Simulation summary

r2SCAN+rVV10 predicts that a P6₃/mmc Tb(101̄1)/I4̄ Zr₃Te(101) junction has a work of separation of 2.31 J/m², a shortest distance across of 2.95 Å and a contact potential of -0.30 eV.

r2SCAN meta-GGA predicts that Ba2CuZrN3 [Pmma] has an energy of formation of -1.0 eV/atom.

r2SCAN meta-GGA predicts that SrNi₄B₄ [P4₂/n, #86] has a states at the Fermi level of 0.39 per eV per atom.

r2SCAN meta-GGA gives NiCu₂Au [Pmmm, #47] a states at Fermi level with spin-orbit coupling of 0.39 per eV per atom.

HSE06 with spin–orbit coupling gives half-Heusler ScPtBi a undoped conductivity over relaxation time (300 K) of 0.72 ×10¹⁸ per Ω m s, a undoped conductivity over relaxation time (600 K) of 2.1 ×10¹⁸ per Ω m s and a undoped conductivity over relaxation time (900 K) of 3.9 ×10¹⁸ per Ω m s.

SG4 gives Si-III (remark: doubtful: differences from other cells or methods may come from unequal k-meshes, smearings or other settings) a lowest optical phonon at the zone centre (negative if imaginary) of 131.7 cm⁻¹.

r2SCAN meta-GGA gives juangodoyite Na₂Cu(CO₃)₂ an elastic constant (C44) of 36.3 GPa, an elastic constant (C55) of 17.5 GPa, an elastic constant (C66) of 23.3 GPa, an elastic constant (C15) of -0.4 GPa, an elastic constant (C25) of 7.2 GPa and an elastic constant (C35) of 0.4 GPa.

r2SCAN with HSE06's shift gives a-Si₀.₆₉Mg₀.₂₁Al₀.₁O₁.₇₄ (remark: a learned potential made the glass) a theoretical Tauc gap of 6.483 eV and a refractive index at 633 nm of 1.533.

r2SCAN meta-GGA predicts that Ir₂PtNi [I4̄m2, #119] (on the lattice of Ir2CoNi) (remark: without LO-TO splitting) has a top optical phonon of 275 cm-1.

Boltzmann equation in r2SCAN+rVV10 gives ZnBeTe₂ [P4̄m2, #115] (temperature: 300) a mean lattice thermal conductivity in r2SCAN with dispersion forces at 300 K of 21.4 W/(m K), a lattice thermal conductivity in its worst direction at 300 K by the Boltzmann equation in r2SCAN of 18.84 W/(m K), a ratio of the best direction's lattice thermal conductivity to the worst's at 300 K by the Boltzmann equation in r2SCAN of 1.20, a mean width of the phonons, as a share of their frequency, at 300 K by the Boltzmann equation in r2SCAN of 0.50 % and a share of the lattice thermal conductivity that is tunnelling between modes at 300 K by the Boltzmann equation in r2SCAN of 0.00 %.

PET-MAD-S 1.6 (machine-learned potential) predicts that BaMoO₄ [I4₁/amd, #141] has a bulk modulus of 58 GPa. Experiment gives BaMoO4 (scheelite, I41/a) a bulk modulus of 56 GPa (high-pressure synchrotron powder X-ray diffraction).

the study of a defect (r2SCAN+rVV10, against HSE06's band edges) predicts that the point defect B_C in (CH₄)₈(CS₂) [C2, #5] has a defect's formation energy in mid-gap, under the growth that favours it of 1.31 eV.

r2SCAN meta-GGA predicts that RhPt2Ga2 [P-3m1] has a width of hyperbolic range of 0.00 eV and a mean interband ε2 from 800 to 2500 nm of 25.

r2SCAN meta-GGA gives Co₃ZnAl₂ [P4/mmm, #123] a permittivity at 633 nm (ε1) of -0.32 and a permittivity at 633 nm (ε2) of 17.

r2SCAN meta-GGA gives Sc₈PSe₃S₃ [R3̄m, #166] a wavelength (dip in reflectance) of 420 nm and a reflectance (dip in reflectance) of 17 %.

r2SCAN meta-GGA gives MgNb₂Rh₃ [P4/mmm, #123] an interband ε2 (3 eV) of 18 and an interband ε2 (5 eV) of 13.